Computed values

Q: What does r2SCAN meta-GGA give for Cd$_3$Mg (I4/mmm, No. 139)?
A: The volume per atom is 21.3 Å³/atom.
In the lab, Cd3Mg (P63/mmc) shows a volume of 21.22 Å³/atom (diffraction).

Q: What does r2SCAN meta-GGA give for La2Pt3Si5 (Ibam)?
A: The volume per atom is 18.1 Å³/atom.

Task: estimate the MACE-MPA-0 (machine-learned potential) result for Br$_4$Cl$_2$Cs$_2$GeSn (Cm, No. 8) (2/2 SL).
Answer: volume per atom 38.8 Å³/atom

Task: estimate the HSE06 hybrid DFT result for In4SbBi3 (P-43m).
Answer: volume per atom 37.5 Å³/atom

Task: estimate the DFT (PBEsol) result for Ti2Co4Al3 (P-3m1).
Answer: volume per atom 12.3 Å³/atom

Task: estimate the TPSS result for AlBaF$_6$ (Fm$\bar{3}$m, No. 225).
Answer: volume per atom 21.4 Å³/atom

Q: What does SevenNet-0 (machine-learned potential) give for F$_6$InNaSn (P312, No. 149)?
A: The volume per atom is 18.8 Å³/atom.

Q: What does r2SCAN meta-GGA give for Ir$_2$Pt$_3$Rh$_3$ (Immm, No. 71)?
A: The volume per atom is 14.4 Å³/atom.